Experimental results

C7H2Ag2O6 (C2/c, 68 atoms per cell, 296 K, diffraction) | measured | volume of the unit cell 759.2 Å³, or 11.17 Å³ per atom
LuCuSn (P63mc, 6 atoms per cell, powder and single-crystal XRD) | measured | volume of the unit cell 122.4 Å³, or 20.39 Å³ per atom
CdP2H6O7 (P-1, 32 atoms per cell, diffraction) | measured | volume of the unit cell 335.1 Å³, or 10.47 Å³ per atom
Rb2WCl6 (K2PtCl6 type, Fm-3m, 36 atoms per cell, X-ray powder diffraction) | measured | volume of the unit cell 1000 Å³, or 27.78 Å³ per atom